Within r2SCAN meta-GGA, orthorhombic Bi3KO4Cl2 [Amm2] is found to have a volume of 20 Å³/atom.
Within r2SCAN meta-GGA, La2Ni2GaAs [P-6m2] is found to have a volume of 21 Å³/atom.
Within r2SCAN meta-GGA, tetragonal MoTi4Nb3 [P4/mmm] is found to have a volume of 17 Å³/atom.
tetragonal La2AsSb [P4/mmm] was studied in r²SCAN+rVV10, where its volume equals 32 Å³/atom.
monoclinic AgY4SeS2 [P2/m] was studied in r2SCAN meta-GGA, where its volume equals 23 Å³/atom.
rhombohedral BSiSbN4 [R3] was studied in HSE06 hybrid DFT, where its volume equals 14 Å³/atom.
orthorhombic Pb2SrO3 [Pnma] was studied in HSE06+D3, where its volume equals 20 Å³/atom.
orthorhombic strontium tantalum oxynitride (SrTaO2N) [Ima2] was studied in r2SCAN meta-GGA, where its volume equals 13 Å³/atom.
Within r²SCAN+rVV10, orthorhombic MoV4Ti [Cmmm] is found to have a volume of 14 Å³/atom.
orthorhombic PdGeTe4 [Cmc21] was studied in r²SCAN+rVV10, where its volume equals 28 Å³/atom.
orthorhombic Al3Nb12Ti [Pmmm] was studied in r2SCAN meta-GGA, where its volume equals 18 Å³/atom.
Within r²SCAN0, Nd10OSe14 [I41/acd] is found to have a volume of 26 Å³/atom. In experiments on it, the volume is 25.10 Å³/atom (293 K, diffraction).